* rhombohedral TmOCl (R-3m, No. 166): r²SCAN ε∞ (r2SCAN) 3.38
* rhombohedral NiKAsO4 (R-3, No. 148), absolute temperature 600 K: r²SCAN+U phonon frequency below which 50% of the heat is carried for a grain size of 100 nm 56 cm-1, phonon frequency below which 90% of the heat is carried for a grain size of 100 nm 168 cm-1
* ZrCuSiAs-type ZnLaAsO (P4/nmm, No. 129), La vacancy (V_{La}), at the allowed chemical potentials that minimize its formation energy: r²SCAN with HSE06 band edges formation energy (EF = Eg/2) 2.18 eV
* monoclinic Cd4BrCl7 (Pm, No. 6): PET-OMAD-S+D3(BJ) (machine-learned potential) heat of formation -1.16 eV/atom
* monoclinic SnU2S6 (C2/m, No. 12): r²SCAN+rVV10 shifted to the HSE06 gap refractive index (589 nm, nearly ⊥ ab plane) 2.84, index of refraction for b-polarized light (589 nm) 2.97, n(589 nm) at 5° from the a axis 2.91
* hexagonal Ni12Y2Si7 (P-6, No. 174): r²SCAN volume per atom 12.6 Å^3/atom
* tetragonal RuSbO4 (I41md, No. 109): r²SCAN shifted to the HSE06 gap n(0) 2.62, high-frequency dielectric constant 6.87, index of refraction n for 589 nm light 2.93, Δn (long-wavelength limit) 0.117, birefringence at 589 nm 0.216, photon energy at which the direct absorption coefficient reaches 1 μm⁻¹ 1.93 eV
* monoclinic GeSiS3 (P21/c, No. 14), native Si interstitial (Si_{i}): r²SCAN+rVV10 with HSE06 band edges N_unpaired (q = +3) 1, N_unpaired (q = +2) 0.00, N_unpaired (q = 0) 0.00, N_unpaired (q = -1) 1, N_unpaired (q = -2) 0.00
* orthorhombic Zn2Mg2S3Te (Cmmm, No. 65), at the lattice parameters of Mg2Cd2S3Te: PET-OMat-S (machine-learned potential) lowest ω_opt(Γ) (< 0 if imaginary) -135.4 cm-1
* cubic GeTe(100) on a hexagonal Si3N4(10-10) substrate: r²SCAN+rVV10 W_sep 1.56 J m⁻², shortest interfacial contact distance 1.99 Å, potential step due to the interface dipole -1.39 eV
* orthorhombic Ti2Zn2BaO7 (Imm2, No. 44): r²SCAN zz component of the Ba electric-field-gradient tensor in its principal axis system -6.28 ×10²¹ V/m², η of the EFG at Ba 0.49, unsigned quadrupole coupling constant (QCC) of Ba 35.8 MHz, max. NQR freq. (Ba) 18.6 MHz, zz component of the Zn electric-field-gradient tensor in its principal axis system -3.71 ×10²¹ V/m², η of the EFG at Zn 0.60
* pyrite-type PdSe2: r²SCAN Tc (μ* = 0.10) 7.2 K, Tc (μ* = 0.16) 4.3 K
* ZnPS3 on GeS: HSE06 with r²SCAN's spin-orbit shift calculated Eg(bottom layer) 2.38 eV, calculated Eg(top layer) 3.43 eV
* triclinic C8H22MnSi2 (P-1, No. 2): HSE calculated Eg (direct) 4.68 eV
* tetragonal Al4FeCr (P4/mmm, No. 123): r²SCAN total magnetic moment per atom 0.00 μB/atom
* Ru2CoCu5 (P3m1): PBEsol+SOC total magnetic moment per atom 0.17 μB/atom
* trigonal Ga2ZnPt2La (P-3m1, No. 164): r²SCAN heat of formation -0.87 eV/atom
* orthorhombic VTi2O4 (Fdd2, No. 43), u: 7.0, double counting: following, kelvin: 600: r²SCAN+DMFT at 600 K with U = 7 eV, paramagnetic DMFT spectral gap in the paramagnetic state 0.0 eV
* tetragonal Rh2ScY (P4/mmm, No. 123): r²SCAN zz component of the Rh electric-field-gradient tensor in its principal axis system -2.34 ×10²¹ V/m², η of the EFG at Rh 0.79
* monoclinic TiNaCl2F2 (C2/c, No. 15): r²SCAN+U heat of formation -2.73 eV/atom
* orthorhombic SnSr2 (Pnma, No. 62): r²SCAN phonon cutoff frequency 148 cm-1, highest LO phonon frequency at Γ 148 cm-1, centroid of the phonon DOS 91 cm-1, Debye characteristic temperature from the first moment of the phonon spectrum 175 K, maximum phonon gap 0 cm-1, zero-point energy 16.9 meV/atom
* orthorhombic SrSi (Pnma, No. 62): r²SCAN Drude plasma energy ħΩ_p 1.97 eV, √⟨v_F²⟩ 4.47 ×10⁵ m/s, product of electrical resistivity ρ and carrier mean free path λ 60.2 ×10⁻¹⁶ Ω m², lowest plasma frequency ωp 1.44 eV, highest plasma frequency ωp in any direction 2.49 eV, electrical resistivity times electron mean free path (ρ·λ) for transport along the best axis 40.7 ×10⁻¹⁶ Ω m²
* gahnite (Al2ZnO4), Al on the Zn site (Al_{Zn}): r²SCAN with HSE06 band edges ε(+1/0) − Ev 5.92 eV, Ec − ε(+1/0) 0.07 eV
* monoclinic C2H3K2O5P (P21/c, No. 14): r²SCAN+rVV10 rms displacement u_rms of C along [100] at T = 298 K 0.114 Å, b-axis RMS displacement of C at 298 K 0.117 Å, rms displacement of C along c at 298 K 0.124 Å, rms displacement u_rms of P along [100] at T = 298 K 0.103 Å, b-axis RMS displacement of P at 298 K 0.109 Å, rms displacement of P along c at 298 K 0.121 Å
* C12H16Br2O2 (P-1): r²SCAN+rVV10 n-type DOS effective mass 6.1 m₀, effective density of states at the conduction band edge at 300 K 3.8e+20 cm⁻³, energy distance from the lowest conduction band to the next 0.21 eV, mh* 9.9 m₀, density-of-states mass md* for holes 8.8 m₀, Nv at 300 K 6.6e+20 cm⁻³
* tetragonal MgC2 (110) (P42/mnm, No. 136), thickness t = 5.5 Å: GGA-PBEsol surface energy γ 0.79 J m⁻²
* zinc blende MgTe, start: r²SCAN: GW (G0W0 from r²SCAN) calculated bandgap energy 4.13 eV [lab value: band gap = 3.5 eV (quoted in the Experimental column of Table 1)]
* orthorhombic Sr3Ba5 (Pmm2, No. 25): r²SCAN magnetisation μ0M 0.003 T
* cubic AlRhRuZr (F-43m, No. 216): r²SCAN heat of formation -0.96 eV/atom
* MgBi2HfO6 (R3): SCAN electron band mass 0.62 m₀
* orthorhombic Pt2Sr3Ge2 (Immm, No. 71): r²SCAN zz component of the Ge electric-field-gradient tensor in its principal axis system 5.40 ×10²¹ V/m², unsigned quadrupole coupling constant (QCC) of Ge 25.6 MHz, max. NQR freq. (Ge) 4.23 MHz
* B19 PdTi (101) (Pmma, No. 51), terminated by half a plane of Pd, with Pd beneath and, on the other side, terminated by half a plane of Pd, with Ti beneath: r²SCAN surface energy averaged over both terminations 2.00 J m⁻², mean surface stress (fxx + fyy)/2 (tension positive) 0.8 N/m